Simulation summary

AlB2-type yttrium diboride (+1% [112̄0] uniaxial strain) was studied in MACE-MPA-0 (machine-learned potential), where its lowest optical phonon at the zone centre (negative if imaginary) equals 321.8 cm⁻¹. Within PET-MAD, harmonic, on a structure that the potential relaxed and DFT didn't, Na10CaP4O16 (P-421c) is found to have a lowest optical phonon at Γ (negative if imaginary) by a learned potential of -97 cm⁻¹, a highest phonon at Γ without the LO shift by a learned potential of 1084 cm⁻¹, a lowest phonon among the waves that double the cell (negative if imaginary) by a learned potential of -98 cm⁻¹, a most imaginary phonon (negative, or 0 if there is none) by a learned potential of -98 cm⁻¹ and a top of the phonon spectrum by a learned potential of 1105 cm⁻¹. SrZnSi (P63/mmc) was studied in r2SCAN, where its share of sunlight that a flat surface absorbs equals 56 %, its plasmonic quality −ε1/ε2 at 300 nm equals 0.19, its reflectance at 300 nm equals 47 %, its transmittance of daylight through a film 10 nm thick equals 26 %, its contrast of the reflectance between polarisations at 300 nm equals 26 points and its ratio of the second-greatest to the greatest of the three principal plasma energies equals 1. Li₂CP₂ (I4/mmm) was studied in PET-OMat-S (machine-learned potential), where its lowest optical phonon at the zone centre (negative if imaginary) equals 106.0 cm⁻¹. shandite-type Ni₃Pb₂Se₂ was studied in PBEsol, where its formation energy equals -0.27 eV/atom. Within HSE (33% exact exchange) defect energies with mass action, CuAlS2, doped with 10^19.58 cm⁻³ Be, grown at 720 °C with anion share 1 and copper share 0.95 is found to have a log10 of the holes per cm³ of 16.42, a log10 of the compensating charge per cm³ of 18.99 and a supersaturation of -0.0554 eV. Within PBE, the β-gallium(III) oxide(100) surface (d_slab = 18.2 Å) is found to have a surface ionization energy of 7.03 eV. merwinite (tricalcium magnesium disilicate) was studied in r2SCAN (remark: without LO-TO splitting), where its highest zone-center phonon frequency equals 1075 cm-1. HfZrBSi (P4/mmm) (in the unit cell of HfZrCSi) was studied in PBEsol, where its density of states within about 0.2 eV of the Fermi level equals 0.366 states/eV per atom, its mean Fermi velocity equals 7.024 10⁵ m/s, its Drude plasma energy (mean over directions) equals 5.643 eV, its Drude plasma energy (in the basal plane) equals 5.640 eV, its resistivity times mean free path, ρλ (mean over directions) equals 11.20 10⁻¹⁶ Ω m² and its resistivity times mean free path, ρλ (in the basal plane) equals 11.20 10⁻¹⁶ Ω m². Ni₂Fe₃F₁₂ (C2/m) was studied in r2SCAN+U, where its volume equals 12.1 Å³/atom. Within r2SCAN, Mn4FeCo2 (P4/nmm) is found to have a states at Fermi level of 0.328 per eV per atom. Within PBEsol, ZB indium(III) phosphide (-0.5% [111] uniaxial strain) is found to have an energy relative to the unstrained cell of 0.252 meV/atom and a uniaxial stress, positive in tension of -0.553 GPa. PbCd(CO₃)₂ (R3̄) was studied in r2SCAN, where its net magnetic moment equals 0.00 μB/atom. Experiment gives unstrained ScN (Fm-3m) a volume of 11.39 Å³/atom (diffraction). B1 scandium mononitride (under biaxial strain of +1.5% in the (001) plane) was studied in WC, where its volume equals 11.5 Å³/atom. Measurements on LaAlO3 (R-3c) find a thermal conductivity of 11.5 W/(m K) (295 K, dc heated bar) and a thermal conductivity of 9 W/(m K) (295 K). rhombohedral LAO (R3̄c) was studied in PET-OMat-S (machine-learned potential), where its mean lattice thermal conductivity at 300 K equals 6.881 W/(m K), its lattice thermal conductivity across the c axis at 300 K equals 6.211 W/(m K), its lattice thermal conductivity along the c axis at 300 K equals 8.222 W/(m K) and its mean lattice thermal conductivity at 300 K with a single isotope of each element equals 6.887 W/(m K). A (110) film of HfVO4 (about 7 Å thick ({100} on the underlying tetragonal axes), with S for the outermost O) was studied in r2SCAN, where its largest spin moment on one atom equals 1.485 μB. LuIr₂Si (R3̄m) was studied in PBE, where its net magnetic moment equals 0.00 μB/atom. Experiment gives TaS2 (P63/mmc) a work function of 5.6 eV. Within PBE+D3(BJ), a two-dimensional structure of 6R-tantalum(IV) sulfide (R3m) (thickness of 2 layers) (remark: doubtful) is found to have a work function of 5.05 eV. AlSb on In2PAs at −0.5% strain, cation first was studied in VASP (LAK) (remark: positive if it keeps its carrier in the second material), where its valence band offset equals -0.623 eV and its conduction band offset equals 0.680 eV. w-boron nitride (P6₃mc) (under biaxial strain of -1.6% in the (112̄0) plane) was studied in PBEsol, where its mean electron effective mass equals 0.40 m_e. Within r2SCAN, Li₇Ni₂Rh₅B₄ (Amm2) is found to have a net magnetic moment of 0.00 μB/atom. GdReMnH₇ (R3m) was studied in r2SCAN, where its lowest optical vibration equals -262 cm⁻¹ and its highest vibration at Γ, without the longitudinal shift equals 1850 cm⁻¹. Sc2CrFeSi2 (P21/m) (double counting: fixed, kelvin: 600) was studied in PBEsol+DMFT at 600 K with a fixed double counting, paramagnetic, where its paramagnet's gap by DMFT equals 0.0 eV, its lasting local moment by DMFT equals 2.4 μB and its instantaneous local moment by DMFT equals 3.03 μB. Within r2SCAN+rVV10, Na₂LaBiTe₄ (C2/m) is found to have a calculated band gap of 1.74 eV.